DFT results

At the WC level, A15 V3Ge in Pm-3n (on the lattice of V3Si) shows a N(E) within ~0.2 eV of E_F of 1.475 states/eV per atom and a largest single-site spin moment (m_max) of 0.000 Bohr magnetons.

According to GGA-PBEsol, CuLi in P4/mmm has an average volume per atom of 12.3 Å^3/atom.

According to HSE06+D3, NiHfS2Br2 in R-3m has a theoretical smallest direct gap of 2.65 eV and a ρ of 5.72 g/cc.

At the GFN1-xTB (tight binding) level, zinc-blende AlAs (+1.5% (110) biaxial strain) shows an average volume per atom of 22.1 Å^3/atom. When unstrained AlAs (F-43m) is measured, the volume is 22.67 Å³/atom (diffraction).

At the r²SCAN level, Co2Lu in I4_1/amd shows an average volume per atom of 14.7 Å^3/atom. Measurements on Co2Lu (Fd-3m) find a volume of 15.06 Å³/atom (diffraction).

At the DFT-LDA level, the (100) surface of TiWGe2Si2 in C2 (6.2 Å film) shows a N(E) within ~0.2 eV of E_F of 0.711 states/eV per atom.

According to r²SCAN, In2AgKSe4 in I-4 has an average electron effective mass of 0.15 mₑ.

At the optB86b-vdW level, ZrBr3 in C2/m shows a theoretical monolayer E_g,dir − E_g of 0.13 eV, a depth of the highest occupied state below the vacuum level in an isolated layer of 4.75 eV, a vacuum level offset ΔE_vac between the two sides of an isolated layer of 0.00 eV, a theoretical band gap shift of the free-standing single layer relative to the bulk of 0.17 eV and a total magnetic moment per area of an isolated single layer of 0 μB per nm².

At the r²SCAN level, ScAgSe2 in R3m shows a ΔE_f of -1.27 eV atom⁻¹.

According to PBE+D3(BJ), an atomically thin sheet of SnCuO2 in P4mm (2 layers thick) has a cleavage energy of 0.39 J/m2.

According to r²SCAN+rVV10, V2BaO6 in C2/m has a ρ of 4.61 g/cc, a decomposition energy (negative if stable) of 65 meV atom⁻¹ and an E_coh per atom of 6.05 eV atom⁻¹.

According to r²SCAN, BiGaO3 in Pc has a net magnetization of 0.00 μB/atom.